Task: estimate the PBE0 result for SrBeO2 (space group R-3c).
Answer: calculated bandgap energy 6.27 eV

Q: What does r²SCAN give for triclinic SrCd(SeCN)₄ (space group P1̄)?
A: The calculated bandgap energy is 3.34 eV.

Task: estimate the r²SCAN result for rhombohedral Ba₄Cu₇Si₃P₁₃ (space group R3c).
Answer: calculated bandgap energy 0.07 eV

Task: estimate the HSE result for monoclinic Ba₃MoO₆ (barium molybdenum oxide) (space group P2₁/c).
Answer: calculated bandgap energy 3.52 eV

Q: What does HSE give for an atomically thin sheet of rhombohedral bismuth telluride (space group R3̄m) (2L)?
A: The calculated bandgap energy is 0.87 eV.
Experiment gives Bi2Te3 (R-3m) a band gap of 0.1 eV (film, 2 layers, Scanning tunnelling spectroscopy).

Q: What does vdW-DF-cx give for trigonal NaSmS₂ (sodium samarium sulfide) (space group P3̄m1) (remark: 4f levels left out)?
A: The calculated bandgap energy is 2.09 eV.

Q: What does r²SCAN give for orthorhombic Hf₃Fe₂Si₃ (hafnium iron silicide) (space group Cmcm)?
A: The calculated bandgap energy is 0.00 eV.

Task: estimate the r²SCAN result for tetragonal Ti₃Mo₂In intermetallic (space group P4/mmm).
Answer: calculated bandgap energy 0.00 eV

Q: What does r²SCAN give for Li4C2H3 (space group P-6m2)?
A: The calculated bandgap energy is 0.00 eV.

Task: estimate the HSE result for triclinic CaSnP₂Se₆ (space group P1̄).
Answer: calculated bandgap energy 2.20 eV

Task: estimate the DD-r²SCANH with spin-orbit coupling result for vacancy-ordered double perovskite cesium hafnium bromide (space group Fm3̄m).
Answer: calculated bandgap energy 5.80 eV

Q: What does r²SCAN give for LaMnSi (space group P4/nmm)?
A: The calculated bandgap energy is 0.00 eV.

Q: What does DD-r²SCANH with spin-orbit coupling give for tetragonal zinc tetraphosphide (space group P4₁2₁2)?
A: The calculated bandgap energy is 1.50 eV.

Task: estimate the HSE result for monoclinic W₂O₃SBr₄ (space group Cm).
Answer: calculated bandgap energy 1.56 eV

Q: What does r²SCAN give for orthorhombic SrTmTl₅Pb intermetallic (space group Immm) (remark: 4f levels left out)?
A: The calculated bandgap energy is 0.00 eV.

Task: estimate the vdW-DF-cx result for tetragonal lutetium dicarbide (space group I4/mmm) (cell parameters taken from YC₂).
Answer: calculated bandgap energy 0.00 eV
Measurements on unstrained LuC2 (I4/mmm) find a band gap of 0 eV (a metal, no gap).

Q: What does HSE give for monoclinic K₂Na₃Au₅H₁₅ (potassium sodium gold hydride) (space group C2/m)?
A: The calculated bandgap energy is 1.27 eV.

Task: estimate the HSE result for monoclinic niobium oxide diiodide (space group C2).
Answer: calculated bandgap energy 1.58 eV
Experiment gives NbOI2 (C2) an optical gap of 1.74 eV (nanostructure, 100 nm, optical absorption).

Task: estimate the HSE result for trigonal Cs₃Lu₂Cl₉ (cesium lutetium chloride) (space group P3̄m1).
Answer: calculated bandgap energy 6.21 eV

Q: What does HSE give for monoclinic Zr(BO₃)F (space group P2₁/m)?
A: The calculated bandgap energy is 5.40 eV.

Q: What does HSE06@PBE give for trigonal YAlN₂ (yttrium aluminum nitride) (space group P3m1) (+1.5% (0001) biaxial strain)?
A: The calculated bandgap energy is 2.92 eV.

Task: estimate the r²SCAN+rVV10 result for tetragonal Na₂BaAg₂Se₃ (sodium barium silver selenide) (space group P4̄m2).
Answer: calculated bandgap energy 1.14 eV

Q: What does GW (G0W0@PBE) give for antifluorite sodium selenide (+1% (110) biaxial strain)?
A: The calculated bandgap energy is 3.55 eV.

Task: estimate the HSE result for monoclinic Hg₂Ta₂O₇ (mercury tantalum oxide) (space group C2/c).
Answer: calculated bandgap energy 2.74 eV
Measurements on Hg2Ta2O7 (Fd-3m) find a band gap of 1.8 eV.